rock-salt ScS in Fm-3m (+2.25% strain applied along the [110] axis) was studied in DFT (PBEsol), where its volume equals 17 Å³ per atom. Experiment gives unstrained ScS (Fm-3m) a volume of 17.23 Å³/atom (diffraction).

Within hybrid DFT (HSE06), Ag$_{2}$Te in Cmcm is found to have a volume of 28 Å³ per atom. As measured, Ag2Te (P21/c) has a volume of 22.58 Å³/atom (295 K, diffraction).

Within Stillinger-Weber (force field), wurtzite CdSe in P63mc is found to have a volume of 28 Å³ per atom. As measured, it has a volume of 28.05 Å³/atom (diffraction).

Sc$_{2}$HfSe$_{3}$S in Amm2 was studied in r2SCAN+rVV10, where its volume equals 22 Å³ per atom.